Simulation summary

Within r2SCAN+U, ClCuNbO3 (#2) is found to have an electrons per atom (filled shells, Cl 3p) of 5.5 and a band centre from the valence band top (filled shells, Cl 3p) of -2.03 eV. CsCl-type AlRu ((110) in-plane biaxial strain of -0.75%) was studied in GGA-PBEsol, where its density of states within about 0.2 eV of the Fermi level equals 0.767 states/eV per atom, its mean Fermi velocity equals 5.726 10⁵ m/s, its energy relative to the unstrained cell equals 1.994 meV/atom and its mean in-plane stress, positive in tension equals -3.327 GPa. C14 Mn2Nb was studied in HSEsol, where its energy of formation equals 0.13 eV per atom. In experiments on Mn2Nb (P63/mmc), the formation enthalpy is -45.04 kJ/mol (C14 Laves, MgZn2-type, 298 K, drop isoperibolic calorimetry in Ni bath). Within r2SCAN+D3(BJ), Ba2Ga4InMgZn2 (#21) is found to have an energy of formation of -0.43 eV per atom. Within r2SCAN+rVV10, cubic GaP(110) with a rhombohedral Sb(0001) overlayer is found to have a shortest distance across of 2.85 Å and an interface dipole of -0.35 eV. manganese rhodium sulfide (Mn2RhS4) (#12) was studied in r²SCAN, where its volume equals 16.8 Å³ per atom. Within PET-OMAD-S (machine-learned potential), V2Re7 (P-3m1) (-1.6% biaxial strain in the (0001) plane) is found to have a volume of 14.0 Å³ per atom. SeTe (#139) was studied in r2SCAN+rVV10, where its colour CIELAB (L*) equals 96, its colour CIELAB (a*) equals 0.00, its colour CIELAB (b*) equals 0.00 and its colour CIELAB (C*) equals 0.00. vanadium molybdenum germanide (VMo5Ge2) (#115) was studied in HSE06, where its calculated band gap equals 0.00 eV. Within r²SCAN, lanthanum iridium gallium phosphide (La2Ir4GaP3) (#115) is found to have a wavelength (dip in reflectance) of 470 nm and a reflectance (dip in reflectance) of 40 %. Within r²SCAN, O6Ra2SbYb (#225) is found to have an energy above hull of 0.0 meV/atom, a cohesive energy of 5.23 eV/atom and a density of 9.21 g/cm³. Within r²SCAN, SnGe2C (R3m) (at 2 GPa) is found to have a density of states within about 0.2 eV of the Fermi level of 0.039 states/eV per atom.